Simulation summary

amorphous Al$_{0.69}$Sc$_{0.31}$O$_x$; r²SCAN+rVV10 (remark: a learned potential made the glass); mass density 3.363 g cm⁻³; tensile modulus 154.008 GPa; average cation CN 5.004; mean bond length ⟨d⟩ 1.917 angstrom; formation energy relative to the pure elements -3.408 eV/atom
NaUO$_2$(BO$_3$) in Pbcm; r2SCAN meta-GGA; average volume per atom 13.3 Å³/atom [measured: volume = 13.28 Å³/atom (diffraction)]
Rb$_3$HgZn$_2$F$_9$ in P-3m1; r²SCAN+SOC; spin-splitting energy ΔE (VB) 0.00 meV; spin-splitting coefficient α$_{VB}$ 0.00 eV Å; CB spin splitting 0.00 meV; spin-splitting strength α in the conduction band 0.00 eV Å
Na3AsS4 in I-43m; AFQMC on cohesion (against r²SCAN); auxiliary-field quantum Monte Carlo correction to the cohesive energy 0.10 eV/atom
PtCu3 in Pm-3m; r2SCAN meta-GGA; unscreened plasma energy ħω_pl 6.8 eV; root-mean-square Fermi velocity 0.74 ×10⁶ m/s; total density of states at E$_F$ (spin up + spin down) 0.41 per eV per atom; λ$_{ep}$ 0.13; electron-phonon coupling parameter for transport 0.14; phonon energy at which the cumulative transport electron-phonon coupling reaches half its total 16 meV
Cd$_2$SiO$_4$ in I4/mmm; the RPA on two polymorphs (on r²SCAN's orbitals); RPA energy relative to the other polymorph 245 meV atom⁻¹
Cs$_3$InV$_2$Cl$_9$ in C2/m; r²SCAN+U+rVV10; V 3d-band center vs. VBM (occupied states) -1.78 eV; electron occupation of the 3p subshell per chlorine atom 5.6; Cl 3p-band center vs. VBM (occupied states) -3.22 eV
Cu$_3$PSe$_2$S$_2$(100) slab in Pmn2$_1$, S-terminated, with 2 Cu beneath, from the bulk band edges; r2SCAN meta-GGA; VBM depth below vacuum 5.80 eV
Rb$_3$Tl(SeO$_4$)$_2$ in P-3m1; r²SCAN shifted to the HSE06 gap; direct absorption onset at α = 1 μm⁻¹ 5.44 eV; calculated onset–gap separation (E$_{onset}$ − E$_{gap}$) 0.61 eV; direct absorption onset at α = 10 μm⁻¹ 5.51 eV; direct contribution to the absorption coefficient at 589 nm 0.00 per μm; ideal PCE at 0.5 μm absorber thickness (direct transitions only) 0.0 %
wurtzite BeTe in P6$_3$mc, gap: HSE06, wavelength: 498, thickness: 500; r²SCAN with spin-orbit coupling, by independent particles and with the shift to HSE06's gap, at 498 nm; refractive index n at 498 nm with SOC (below the direct band gap) 2.82; Δn at 498 nm (with SOC, for hν < direct E$_g$) 0.049
BaCrSe$_2$F in P2$_1$/m; r2SCAN meta-GGA; heat of formation -2.13 eV/atom
Pd$_3$PtIn$_4$ in R-3m; r2SCAN meta-GGA; shear modulus G 32.2 GPa; tensile modulus 89.7 GPa; Poisson ratio 0.39; ρ 11.5 g cm⁻³; incompressibility K 139 GPa; universal anisotropy index A^U 2.3
C$_2$H$_{18}$MgN$_2$O$_{12}$S$_2$ in P-1; r²SCAN+rVV10; conduction-band density-of-states effective mass 0.89 m₀; effective density of states at the conduction band edge at 300 K 2.1e+19 cm^-3; ΔE to next CB 1.63 eV; effective mass of a hole (m*$_h$) 24 m₀; m*$_{DOS}$,h 16 m₀; 300 K effective density of valence-band states N$_V$ 1.6e+21 cm^-3
MgNi$_2$O$_4$ in I4$_1$/amd, Ca incorporated on the Mg sublattice (CaMg), 1/4 substitution; r2SCAN meta-GGA; net μ$_{spin}$ per cell 8 μB; maximum local spin moment 0.896 μB
ScHfGe in P4/nmm; r2SCAN meta-GGA; imaginary dielectric function ε$_2$ (interband only) at 3 eV 12; imaginary dielectric function ε$_2$ (interband only) at 5 eV 9.1
Mg$_2$ZrRh(110) slab in P4mm, thickness t = 9.2 Å; HSE06 hybrid DFT (remark: doubtful: it includes the strain energy of another functional's geometry); specific surface energy 1.22 J m-2
Re$_5$Ga in Cmmm, in the Mn$_5$Ga lattice; MACE-MPA-0 (machine-learned potential) (remark: doubtful: it relaxed to a cell whose proportions differ from the given one's by over 8%); minimum optical phonon frequency ω$_{min}$ at the Γ point (imaginary modes negative) 136.9 cm^-1
amorphous Ta$_{0.55}$Ba$_{0.19}$Ge$_{0.15}$Si$_{0.11}$O$_{2.08}$; r2SCAN meta-GGA (remark: a learned potential made the glass); low-frequency dielectric constant 13.330
La$_3$BiS$_6$ in Cmc2$_1$; r²SCAN+rVV10 shifted to the HSE06 gap; calculated onset–gap separation (E$_{onset}$ − E$_{gap}$) 0.33 eV; direct absorption onset at α = 10 μm⁻¹ 2.74 eV; direct contribution to the absorption coefficient at 589 nm 0.00 per μm; ideal PCE at 0.5 μm absorber thickness (direct transitions only) 9.7 %
CuPt-ordered In$_{0.5}$Ga$_{0.5}$P in R3m; r²SCAN+SOC; intrinsic S$_{aa}$(600 K) -481 μV K⁻¹; intrinsic S$_{aa}$(900 K) -319 μV K⁻¹; c-axis Seebeck coefficient α$_c$ (undoped, T = 600 K) -595 μV K⁻¹; c-axis Seebeck coefficient α$_c$ (undoped, T = 900 K) -296 μV K⁻¹
Au$_6$Ga$_2$Sn in C2/m; r2SCAN meta-GGA; EFG V$_{zz}$ (Ga) 4.61 ×10²¹ V/m²; electric field gradient asymmetry η at the gallium nucleus 0.31; Ga NQCC (absolute value) 19.0 MHz; highest-frequency Ga NQR line 9.67 MHz; EFG V$_{zz}$ (Sn) 19.5 ×10²¹ V/m²; electric field gradient asymmetry η at the tin nucleus 0.21
RbTmS$_2$ (0001) on top of TiO$_2$ (101) [I4$_1$/amd]; r²SCAN+rVV10 with HSE06 band edges (remark: 4f levels left out); valence band offset of RbTmS$_2$ with respect to TiO$_2$ 3.09 eV; conduction band offset of RbTmS$_2$ with respect to TiO$_2$ 2.68 eV
double perovskite LiBa$_2$ReO$_6$; r2SCAN meta-GGA; high-frequency dielectric constant 4.30; ε$_{ion}$ 20.6; refractive index 2.07; linear birefringence 0.000; electronic zero-frequency reflectivity R(0) 0.122; electronic polarizability α$_e$ 16.8 Å³ per formula unit
Bi3Ga5O12 in Ia-3d, interstitial Li; r²SCAN, against HSE06's band edges; donor depth below E$_c$ 0.85 eV; acceptor charge transition level referenced to the VBM 3.55 eV; energy separation between the deepest defect level and the nearest band edge 0.85 eV